Computed values

With anisotropic Eliashberg theory in PBEsol, we obtain for La2Cu (C2/m) an anisotropic Eliashberg Tc of 4.9 K.
With anisotropic Eliashberg theory in PBEsol, we obtain for ε-Ti2N (P4_2/mnm) an anisotropic Eliashberg Tc of 0.0 K.
Calculations on tetragonal CaSi2 with anisotropic Eliashberg theory in PBEsol yield an anisotropic Eliashberg Tc of 0.6 K. As measured, it has a superconducting temperature of 1.58 K.
Calculations on GaIrScLi (F-43m) with anisotropic Eliashberg theory in PBEsol yield an anisotropic Eliashberg Tc of 1.7 K.
With anisotropic Eliashberg theory in PBEsol, we obtain for ZnMo2Ta2Ti3 (P4/mmm) an anisotropic Eliashberg Tc of 10.2 K.
Calculations on Y2NbRu3 (P63/mmc) with anisotropic Eliashberg theory in PBEsol yield an anisotropic Eliashberg Tc of 10.4 K.
With anisotropic Eliashberg theory in PBEsol, we obtain for L12 Pd3Y an anisotropic Eliashberg Tc of 0.0 K.
Calculations on CuAl2-type NiTa2 with anisotropic Eliashberg theory in PBEsol yield an anisotropic Eliashberg Tc of 2.6 K. In experiments on it, the superconducting temperature is 0.9 K (C16).
With anisotropic Eliashberg theory in PBEsol, we obtain for LiLuTl2 (Fm-3m) an anisotropic Eliashberg Tc of 0.0 K.
With anisotropic Eliashberg theory in PBEsol, we obtain for SnRuScLi (F-43m) an anisotropic Eliashberg Tc of 1.2 K.
Calculations on Pt2AcLaSi2 (P-6m2) with anisotropic Eliashberg theory in PBEsol yield an anisotropic Eliashberg Tc of 7.5 K.
With anisotropic Eliashberg theory in PBEsol, we obtain for Ba2RbO (Cmme) an anisotropic Eliashberg Tc of 0.0 K.
With anisotropic Eliashberg theory in PBEsol, we obtain for CdAgSb (F-43m) an anisotropic Eliashberg Tc of 1.2 K.
Calculations on CdPdRa (P-62m) with anisotropic Eliashberg theory in PBEsol yield an anisotropic Eliashberg Tc of 0.0 K.
Calculations on L12 Rh3Zr (Pm-3m) with anisotropic Eliashberg theory in PBEsol yield an anisotropic Eliashberg Tc of 0.3 K.